Simulation summary

| formula | symmetry | case | method | result | measured |
|---|---|---|---|---|---|
| triiron aluminide | R-3m, No. 166 | - | r2SCAN meta-GGA | formation energy -0.13 eV atom⁻¹ | Fe3Al (Fm-3m): formation enthalpy = -0.202 eV/atom (assessed experimental data) |
| YbThGe2O7 | C2, No. 5 | - | r2SCAN meta-GGA | mean net atomic charge of Yb from Bader analysis 1.76 e; mean net atomic charge of Th from Bader analysis 2.81 e; mean net atomic charge of Ge from Bader analysis 2.47 e; mean net atomic charge of O from Bader analysis -1.36 e | - |
| CIPS (CuInP2S6) | Cc | - | strained cells' stresses (r²SCAN+rVV10) | longitudinal modulus CL as entered in AMSET 62 GPa | - |
| Nd3AlS6 | Cmc21, No. 36 | - | r²SCAN+rVV10 | dNN(Al–S) 2.25 angstrom; dNN(Nd–S) 2.75 angstrom | - |
| sodium orthoniobate | C2/m, No. 12 | - | r2SCAN meta-GGA | ε∞ 3.20; ionic contribution to the dielectric constant 10.0; n 1.79; refractive index anisotropy (Δn) 0.110; reflectance in the transparent region below the gap 0.080; αe 9.78 Å³ per formula unit | - |
| Sr5Ag4Zn | P4/mmm, No. 123 | - | r2SCAN meta-GGA | density of states at the Fermi level 0.82 per eV per atom | - |
| Rb2As3 | Fmmm, No. 69 | - | r²SCAN+rVV10 | rubidium 4p occupation number per atom 6.0; VBM-referenced center of mass of the occupied Rb 4p partial DOS -12.07 eV; arsenic 4s occupation number per atom 1.7; VBM-referenced center of mass of the occupied As 4s partial DOS -10.84 eV; arsenic 4p occupation number per atom 3.7; VBM-referenced center of mass of the occupied As 4p partial DOS -2.91 eV | - |
| CaSnGe | P3m1, No. 156 | - | r2SCAN meta-GGA | germanium 4p occupation number per atom 3.3; band center ε_4p − EF of occupied Ge states -3.39 eV | - |
| Hf4TiS6Se4 | P3m1 | +0.5% uniaxial strain along [1-100] | HSE06+D3(BJ) | computed band gap 0.86 eV | - |
| Co3RhSb4 | P2/m, No. 10 | - | r2SCAN meta-GGA | Fermi-level DOS projected onto Co 3d orbitals (per eV per Co atom) 0.73; Fermi-level DOS projected onto Rh 4d orbitals (per eV per Rh atom) 0.40; Fermi-level DOS projected onto Sb 5s orbitals (per eV per Sb atom) 0.029; Fermi-level DOS projected onto Sb 5p orbitals (per eV per Sb atom) 0.26 | - |
| CrAsSe3 | Pnma, No. 62 | calculated at 600 K | r²SCAN+rVV10 | phonon thermal conductivity 1.5 W/(m K); κL (isotopically pure) 1.5 W/(m K); κL at 100 nm grain size 1.3 W/(m K); thermal diffusivity due to phonons 0.85 mm²/s; CV per unit volume 1.81 MJ/(m³ K); heat-capacity-weighted mean anharmonic linewidth relative to frequency (%) 2.9 | - |
| SrRh6Ga12 | R-3m, No. 166 | - | r2SCAN meta-GGA | Fermi-level DOS projected onto Sr 4d orbitals (per eV per Sr atom) 0.20; Fermi-level DOS projected onto Rh 4d orbitals (per eV per Rh atom) 0.24; Fermi-level DOS projected onto Ga 4s orbitals (per eV per Ga atom) 0.036; Fermi-level DOS projected onto Ga 4p orbitals (per eV per Ga atom) 0.22 | - |
| film of AlInP2 (100) (P-4m2) [zincblende (110)] on InGaP2 (112) (P-4m2) [zincblende (110)], coincidence cell 3 | - | - | r²SCAN+rVV10 | work of separation W_sep 2.05 J m-2; shortest interatomic distance across the interface 2.37 angstrom; interfacial dipole step Δ_dip 0.10 eV | - |
| SrMgZn2Ga | Imm2, No. 44 | - | r2SCAN meta-GGA | wavelength at the reflectance minimum 390 nm; reflectivity at the dip wavelength 50 % | - |
| La2TiRh3Ge4 | P-4m2, No. 115 | - | r2SCAN meta-GGA | unscreened Drude plasma energy 3.62 eV; minimum unscreened plasma energy over polarizations 2.07 eV; lowest plasmon energy 15.41 eV; LSPR quality factor −ε′/ε″ (λ = 633 nm) 0.18; solar energy absorption of an opaque layer 44 %; daylight transmittance of a 10 nm film 32 % | - |
| beryllium molybdate | P3121, No. 152 | - | G0W0 with spin-orbit coupling | computed band gap 6.94 eV | - |